Formula & Space group & Case & Functional & Remark & Result & lab value \\
\hline
GaN & - & As replacing Ga, at the allowed chemical potentials that minimize its formation energy & r²SCAN with HSE06 band edges & - & formation energy with Fermi level in mid gap 2.77 eV & - \\
Fe6BP & P21/m & - & r²SCAN & - & density 7.22 g/cm³; energy above competing phases 52 meV/atom; cohesive energy 4.87 eV/atom; states at Fermi level 0.56 per eV per atom & - \\
LaAuCd$_2$ & #63 & - & r²SCAN & - & electrons per atom (filled shells, La 5d) 2.6; band centre from the Fermi level (filled shells, La 5d) -2.29 eV; electrons per atom (filled shells, La 4f) 0.2; band centre from the Fermi level (filled shells, La 4f) -1.71 eV; electrons per atom (filled shells, Au 5d) 9.6; band centre from the Fermi level (filled shells, Au 5d) -5.03 eV & - \\
Mn$_6$CoRh & #123 & - & r²SCAN & - & colour CIELAB (L*) 82; colour CIELAB (a*) 0.00; colour CIELAB (b*) 3; colour CIELAB (C*) 3 & - \\
Ti6Rh7Ga16 & Fm-3m & - & r²SCAN & - & states at the Fermi level 0.48 per eV per atom & - \\
SrBr$_2$·H$_2$O & #62 & holes & r²SCAN with spin–orbit coupling & - & Seebeck coefficient at 300 K (doping 1e+18 per cm³) 550 μV/K; Seebeck coefficient at 300 K (doping 1e+19 per cm³) 353 μV/K; Seebeck coefficient at 300 K (doping 1e+20 per cm³) 172 μV/K; Seebeck coefficient at 300 K (doping 1e+21 per cm³) 57 μV/K & - \\
Ba4PtTi2O10 & Cmce & Pt on Ba's site, site 8f at 0 0.23 0.1, in the growth that favours it most & r²SCAN with HSE06 band edges & - & formation energy with Fermi level in mid gap 2.72 eV & - \\
BiB3O6 & Pca21 & - & HSE06 & - & volume 8.8 Å³ per atom & BiB3O6 (C2): volume = 11.13 Å³/atom (diffraction) \\
α-PbO2-type TiO$_2$ & - & S replacing O & r²SCAN with HSE06 band edges & further charges may be stable & emission width at 300 K (electron capture at charge +1) 0.54 eV & - \\
TiRhIrIn & #119 & - & r²SCAN & - & plasma frequency 4.61 eV; rms Fermi velocity 6.75 ×10⁵ m/s; resistivity times mean free path 15.8 ×10⁻¹⁶ Ω m²; lowest plasma frequency 1.87 eV; highest plasma frequency 7.53 eV; resistivity times mean free path along best axis 5.97 ×10⁻¹⁶ Ω m² & - \\
C$_4$H$_5$N$_2$O$_3$P & #14 & - & r²SCAN+rVV10 & - & electrons per atom (filled shells, O 2p) 5.0; band centre from the valence band top (filled shells, O 2p) -3.34 eV; electrons per atom (filled shells, N 2p) 3.6; band centre from the valence band top (filled shells, N 2p) -4.15 eV & - \\
Ba$_2$Au$_4$GaSi$_3$ & #115 & - & r²SCAN & - & states at the Fermi level 0.43 per eV per atom & - \\
Bi$_2$MgHfO$_6$ & #146 & electrons & HSE06 with spin–orbit coupling & - & Seebeck coefficient at 300 K (doping 1e+18 per cm³) -548 μV/K; Seebeck coefficient at 300 K (doping 1e+19 per cm³) -351 μV/K; Seebeck coefficient at 300 K (doping 1e+20 per cm³) -167 μV/K; Seebeck coefficient at 300 K (doping 1e+21 per cm³) -46 μV/K & - \\
CsTlAg$_2$Br$_4$ & #23 & - & HSEsol & - & volume 34.4 Å³ per atom & - \\
In4GaAlSb6 & C2 & - & PBEsol & - & density of states within about 0.4 eV of the Fermi level 0.410 states/eV per atom & - \\
ZrSiO$_4$ & #141 & H interstitial & HSE06 & - & metastable transition level above valence band (+1/0) 5.81 eV; metastable transition level below conduction band (+1/0) 0.64 eV; metastable transition level above valence band (0/-1) 3.63 eV; metastable transition level below conduction band (0/-1) 2.82 eV & - \\